First-principles data

| Formula | Symmetry | Case | Method | Result | experiment |
|---|---|---|---|---|---|
| ε-FeSi | - | P = 8 GPa | DFT (PBEsol) | min. optical phonon freq. at Γ (imag. as negative) 220.2 cm^-1; average linear thermal expansion coefficient at 300 K 5.959 ×10⁻⁶ K⁻¹; Grüneisen coefficient at a temperature of 300 K 1.539; Cp (300 K) 40.68 J/(mol K); entropy at 298.15 K 34.82 J/(mol K) | FeSi (P213) at ambient pressure: linear thermal expansion coefficient 15.7 10⁻⁶/K (polycrystal, 273 K, dilatometry), heat capacity 49.8 J/(mol K) (298 K), standard entropy 11 cal/(mol K) (298 K) |
| fluorite CdF2 | Fm-3m | at 10 GPa | PET-OMAD-S (machine-learned potential) | min. optical phonon freq. at Γ (imag. as negative) 270.5 cm^-1; average linear thermal expansion coefficient at 300 K 10.91 ×10⁻⁶ K⁻¹; Grüneisen coefficient at a temperature of 300 K 1.716; Cp (300 K) 66.36 J/(mol K); entropy at 298.15 K 75.30 J/(mol K) | CdF2 (Fm-3m) at ambient pressure: heat capacity 66 J/(mol K) (298 K), standard entropy 77 J/(mol K) (298 K); CdF2 (fluorite, Fm-3m) at ambient pressure: linear thermal expansion coefficient 19 10⁻⁶/K, Grüneisen parameter 2.446 (295 K) |
| FeSi-type RuSi | P213 | - | PET-OMAD-S (machine-learned potential) | min. optical phonon freq. at Γ (imag. as negative) 138.2 cm^-1; average linear thermal expansion coefficient at 300 K 5.651 ×10⁻⁶ K⁻¹; Grüneisen coefficient at a temperature of 300 K 1.212; Cp (300 K) 43.88 J/(mol K); entropy at 298.15 K 48.26 J/(mol K) | - |
| wurtzite BN | - | P = 8 GPa | PET-OMAD-S (machine-learned potential) | min. optical phonon freq. at Γ (imag. as negative) 446.2 cm^-1; average linear thermal expansion coefficient at 300 K 1.433 ×10⁻⁶ K⁻¹; CTE perpendicular to c at 300 K 1.187 ×10⁻⁶ K⁻¹; linear thermal expansion coefficient parallel to the c axis at 300 K 1.926 ×10⁻⁶ K⁻¹; Grüneisen coefficient at a temperature of 300 K 0.729; Cp (300 K) 16.516 J/(mol K) | BN (w-BN, wurtzite, P63mc) at ambient pressure: heat capacity 16.45 J/(mol K) (298.15 K, adiabatic calorimetry); BN (wurtzite, P63mc) at ambient pressure: linear thermal expansion coefficient 2.7 10⁻⁶/K (296 K), linear thermal expansion coefficient 2.3 10⁻⁶/K (in the basal plane, 300 K), linear thermal expansion coefficient 2.6 10⁻⁶/K (along c, 300 K) |
| L12 ZrIr3 | Pm-3m | - | DFT (PBEsol) | min. optical phonon freq. at Γ (imag. as negative) 142.7 cm^-1; average linear thermal expansion coefficient at 300 K 6.543 ×10⁻⁶ K⁻¹; Grüneisen coefficient at a temperature of 300 K 2.213; Cp (300 K) 98.28 J/(mol K); entropy at 298.15 K 137.72 J/(mol K) | - |
| cubic LiRuAl2 | Fm-3m | - | PET-OMAD-S (machine-learned potential) | min. optical phonon freq. at Γ (imag. as negative) 226.0 cm^-1; average linear thermal expansion coefficient at 300 K 11.84 ×10⁻⁶ K⁻¹; Grüneisen coefficient at a temperature of 300 K 1.565; Cp (300 K) 87.04 J/(mol K); entropy at 298.15 K 94.76 J/(mol K) | - |
| half-Heusler MgPtSb | - | - | DFT-LDA | min. optical phonon freq. at Γ (imag. as negative) 141.0 cm^-1; average linear thermal expansion coefficient at 300 K 10.82 ×10⁻⁶ K⁻¹; Grüneisen coefficient at a temperature of 300 K 1.805; Cp (300 K) 72.81 J/(mol K); entropy at 298.15 K 107.43 J/(mol K) | - |
| monoclinic ZrO2 | P21/c | P = 6 GPa | PET-OMAD-S (machine-learned potential) | min. optical phonon freq. at Γ (imag. as negative) 177.3 cm^-1; average linear thermal expansion coefficient at 300 K 5.933 ×10⁻⁶ K⁻¹; Grüneisen coefficient at a temperature of 300 K 0.903; Cp (300 K) 56.04 J/(mol K); entropy at 298.15 K 48.57 J/(mol K) | ZrO2 (baddeleyite, P21/c) at ambient pressure: standard entropy 50.4 J/(mol K); ZrO2 (monoclinic (baddeleyite), P21/c) at ambient pressure: linear thermal expansion coefficient 8 10⁻⁶/K (293 to 1353 K); ZrO2 (monoclinic, P21/c) at ambient pressure: heat capacity 56.04 J/(mol K) (298 K) |
| LaAgSb2 | P4/nmm | at 8 GPa | DFT (PBEsol) | min. optical phonon freq. at Γ (imag. as negative) 65.18 cm^-1; average linear thermal expansion coefficient at 300 K 8.728 ×10⁻⁶ K⁻¹; Grüneisen coefficient at a temperature of 300 K 1.534; Cp (300 K) 98.56 J/(mol K); entropy at 298.15 K 161.20 J/(mol K) | LaAgSb2 (P4/nmm) at ambient pressure: linear thermal expansion coefficient 15 10⁻⁶/K (single crystal, 300 K, capacitive dilatometry of Bud'ko et al.) |
| hexagonal CuIr | P-6m2 | - | DFT (PBEsol) | min. optical phonon freq. at Γ (imag. as negative) 106.2 cm^-1; average linear thermal expansion coefficient at 300 K 8.943 ×10⁻⁶ K⁻¹; CTE perpendicular to c at 300 K 6.977 ×10⁻⁶ K⁻¹; linear thermal expansion coefficient parallel to the c axis at 300 K 12.87 ×10⁻⁶ K⁻¹; Grüneisen coefficient at a temperature of 300 K 2.267; Cp (300 K) 50.08 J/(mol K) | - |
| tetragonal WB | - | - | DFT (PBEsol) | min. optical phonon freq. at Γ (imag. as negative) 124.8 cm^-1; average linear thermal expansion coefficient at 300 K 5.443 ×10⁻⁶ K⁻¹; Grüneisen coefficient at a temperature of 300 K 1.932; Cp (300 K) 38.26 J/(mol K); entropy at 298.15 K 41.26 J/(mol K) | linear thermal expansion coefficient 6.9 10⁻⁶/K (ceramic), heat capacity 33.52 J/(mol K) (298.16 K), standard entropy 33.1 J/(mol K) (tetragonal, 298 K) |
| tetragonal In2AlPSb2 | I-4m2 | - | PET-OMAD-S (machine-learned potential) | min. optical phonon freq. at Γ (imag. as negative) 48.90 cm^-1; average linear thermal expansion coefficient at 300 K 5.183 ×10⁻⁶ K⁻¹; Grüneisen coefficient at a temperature of 300 K 0.598; Cp (300 K) 140.04 J/(mol K); entropy at 298.15 K 221.40 J/(mol K) | - |
| pyrite-type OsTe2 | - | - | DFT (PBEsol) | min. optical phonon freq. at Γ (imag. as negative) 97.67 cm^-1; average linear thermal expansion coefficient at 300 K 6.189 ×10⁻⁶ K⁻¹; Grüneisen coefficient at a temperature of 300 K 1.524; Cp (300 K) 71.88 J/(mol K); entropy at 298.15 K 100.35 J/(mol K) | - |
| monoclinic AgCuAl2 | P2/m | - | DFT (PBEsol) | min. optical phonon freq. at Γ (imag. as negative) 103.7 cm^-1; average linear thermal expansion coefficient at 300 K 18.15 ×10⁻⁶ K⁻¹; Grüneisen coefficient at a temperature of 300 K 2.280; Cp (300 K) 97.60 J/(mol K); entropy at 298.15 K 132.60 J/(mol K) | - |
| tetragonal ordered Cd0.5Zn0.5Se | P-4m2 | - | PET-OMAD-S (machine-learned potential) | min. optical phonon freq. at Γ (imag. as negative) 54.60 cm^-1; average linear thermal expansion coefficient at 300 K 7.243 ×10⁻⁶ K⁻¹; Grüneisen coefficient at a temperature of 300 K 0.768; Cp (300 K) 48.02 J/(mol K); entropy at 298.15 K 79.40 J/(mol K) | - |
| scheelite-type BaWO4 | I41/a | - | PET-OMAD-S (machine-learned potential) | min. optical phonon freq. at Γ (imag. as negative) 57.91 cm^-1; average linear thermal expansion coefficient at 300 K 12.24 ×10⁻⁶ K⁻¹; Grüneisen coefficient at a temperature of 300 K 1.115; Cp (300 K) 118.68 J/(mol K); entropy at 298.15 K 158.10 J/(mol K) | linear thermal expansion coefficient 23 10⁻⁶/K (tetragonal, along c), heat capacity 133.8 J/(mol K) (298 K), standard entropy 154.1 J/(mol K) (298 K) |
| PdS | P42/mmc | - | DFT (PBEsol) | min. optical phonon freq. at Γ (imag. as negative) 111.5 cm^-1; average linear thermal expansion coefficient at 300 K 3.754 ×10⁻⁶ K⁻¹; CTE perpendicular to c at 300 K 2.293 ×10⁻⁶ K⁻¹; linear thermal expansion coefficient parallel to the c axis at 300 K 6.677 ×10⁻⁶ K⁻¹; Grüneisen coefficient at a temperature of 300 K 0.604; Cp (300 K) 43.84 J/(mol K) | PdS (P42/m): heat capacity 10.374 cal/(mol K) (298 K) |
| cubic perovskite KTaO3 | - | - | PET-OMAD-S (machine-learned potential) | min. optical phonon freq. at Γ (imag. as negative) 107.5 cm^-1; average linear thermal expansion coefficient at 300 K 6.905 ×10⁻⁶ K⁻¹; Grüneisen coefficient at a temperature of 300 K 1.501; Cp (300 K) 102.50 J/(mol K); entropy at 298.15 K 111.85 J/(mol K) | linear thermal expansion coefficient 6.7 10⁻⁶/K (cubic perovskite, single crystal), Grüneisen parameter 1.4 (cubic perovskite, 298 K), heat capacity 100 J/(mol K) (powder, 303.15 K, differential scanning calorimetry) |
| trigonal In3NP2 | P3m1 | - | DFT (PBEsol) | min. optical phonon freq. at Γ (imag. as negative) 44.95 cm^-1; average linear thermal expansion coefficient at 300 K 4.945 ×10⁻⁶ K⁻¹; CTE perpendicular to c at 300 K 6.238 ×10⁻⁶ K⁻¹; linear thermal expansion coefficient parallel to the c axis at 300 K 2.359 ×10⁻⁶ K⁻¹; Grüneisen coefficient at a temperature of 300 K 0.681; Cp (300 K) 132.72 J/(mol K) | - |
| AlB2-type VB2 | P6/mmm | - | DFT (PBE) | min. optical phonon freq. at Γ (imag. as negative) 467.6 cm^-1; average linear thermal expansion coefficient at 300 K 5.782 ×10⁻⁶ K⁻¹; CTE perpendicular to c at 300 K 3.533 ×10⁻⁶ K⁻¹; linear thermal expansion coefficient parallel to the c axis at 300 K 10.28 ×10⁻⁶ K⁻¹; Grüneisen coefficient at a temperature of 300 K 1.499; Cp (300 K) 46.47 J/(mol K) | linear thermal expansion coefficient 7.6 10⁻⁶/K, linear thermal expansion coefficient 4.7 10⁻⁶/K (in the basal plane, 300 K, high-temperature X-ray powder diffraction), heat capacity 48.6 J/(mol K) (hexagonal) |
| γ''-NbNi3 | I4/mmm | - | PET-OMAD-S (machine-learned potential) | min. optical phonon freq. at Γ (imag. as negative) 182.2 cm^-1; average linear thermal expansion coefficient at 300 K 10.67 ×10⁻⁶ K⁻¹; CTE perpendicular to c at 300 K 6.585 ×10⁻⁶ K⁻¹; linear thermal expansion coefficient parallel to the c axis at 300 K 18.85 ×10⁻⁶ K⁻¹; Grüneisen coefficient at a temperature of 300 K 2.095; Cp (300 K) 94.56 J/(mol K) | - |
| half-Heusler TiIrSb | - | - | DFT (PBEsol) | min. optical phonon freq. at Γ (imag. as negative) 194.6 cm^-1; average linear thermal expansion coefficient at 300 K 6.461 ×10⁻⁶ K⁻¹; Grüneisen coefficient at a temperature of 300 K 1.653; Cp (300 K) 70.41 J/(mol K); entropy at 298.15 K 93.99 J/(mol K) | - |
| tetragonal ordered Sn0.5Si0.5O2 | I41/amd | - | DFT (PBEsol) | min. optical phonon freq. at Γ (imag. as negative) 128.1 cm^-1; average linear thermal expansion coefficient at 300 K 4.112 ×10⁻⁶ K⁻¹; Grüneisen coefficient at a temperature of 300 K 0.944; Cp (300 K) 51.54 J/(mol K); entropy at 298.15 K 47.04 J/(mol K) | - |
| pyrite FeS2 | Pa-3 | at 20 GPa | PET-OMAD-S (machine-learned potential) | min. optical phonon freq. at Γ (imag. as negative) 220.0 cm^-1; average linear thermal expansion coefficient at 300 K 5.644 ×10⁻⁶ K⁻¹; Grüneisen coefficient at a temperature of 300 K 1.580; Cp (300 K) 57.60 J/(mol K); entropy at 298.15 K 44.01 J/(mol K) | FeS2 (Pa-3) at ambient pressure: Grüneisen parameter 1.47 (derived from expansion, compressibility and heat capacity), heat capacity 62.17 J/(mol K) (298 K); FeS2 (pyrite, Pa-3) at ambient pressure: linear thermal expansion coefficient 9.1 10⁻⁶/K (313 K), standard entropy 52.9 J/(mol K) (298 K) |